Simulation summary

Q: What does DFT-r2SCAN give for Mg2Zn5O7 in R3m?
A: The orientationally averaged effective hole mass (harmonic average) is 0.813 m_0.

Q: What does r2SCAN+D4 give for Nb$_{2}$O$_{2}$Br$_{3}$Cl in #1?
A: The ΔE$_{f}$ is -1.87 eV atom⁻¹.

Q: What does DFT-PBEsol give for YLu$_{3}$O$_{6}$ in #146?
A: The bulk modulus K is 158 GPa.

Task: estimate the DFT-r2SCAN result for LaIrSi3 in I4mm.
Answer: theoretical density 7.61 g/cm^3, energy relative to competing phases -60 meV/atom, crystal binding energy relative to isolated atoms 5.90 eV atom⁻¹ and density of states at the Fermi energy 0.31 per eV per atom

Task: estimate the DFT-r2SCAN result for double perovskite K$_{2}$LiScF$_{6}$.
Answer: theoretical density 3.03 g/cm^3, energy relative to competing phases -24 meV/atom and crystal binding energy relative to isolated atoms 4.87 eV atom⁻¹

Task: estimate the PET-OMAD-S+D3(BJ) (machine-learned potential) result for antifluorite Li$_{2}$Te.
Answer: volume 20.8 A^3/atom
Experiment gives it a volume of 22.93 Å³/atom (diffraction).

Task: estimate the DFT-r2SCAN result for Th$_{2}$Bi in #129.
Answer: theoretical density 11.48 g/cm^3, crystal binding energy relative to isolated atoms 5.14 eV atom⁻¹ and density of states at the Fermi energy 1.02 per eV per atom

Q: What does B3PW91 give for BaAgSb in #194 (on the lattice of BaAgBi)?
A: The calculated band gap is 0.80 eV.

Task: estimate the PBEsol+DMFT at 600 K result for Co$_{2}$N in #58 (double counting: following, kelvin: 600).
Answer: magnetic-ion contribution to the states at the poorer edge of the DMFT gap (0 if there is no gap or a wide band sets it) 0.0 %

Q: What does DFT-PBEsol give for InAl$_{2}$As$_{3}$ in #119 (remark: without LO-TO splitting)?
A: The maximum zone-center phonon frequency (no LO-TO splitting) is 367 cm^-1.

Q: What does DFT-r2SCAN give for MnFe$_{4}$Ru$_{7}$Ga$_{4}$ in #215?
A: The volume is 13.3 A^3/atom.

Q: What does PET-MAD-S 1.6+D3(BJ) (machine-learned potential) give for an atomically thin sheet of Sb$_{4}$S$_{3}$Se$_{3}$ in #6 (2 layers)?
A: The cleaving energy is 0.41 J m-2.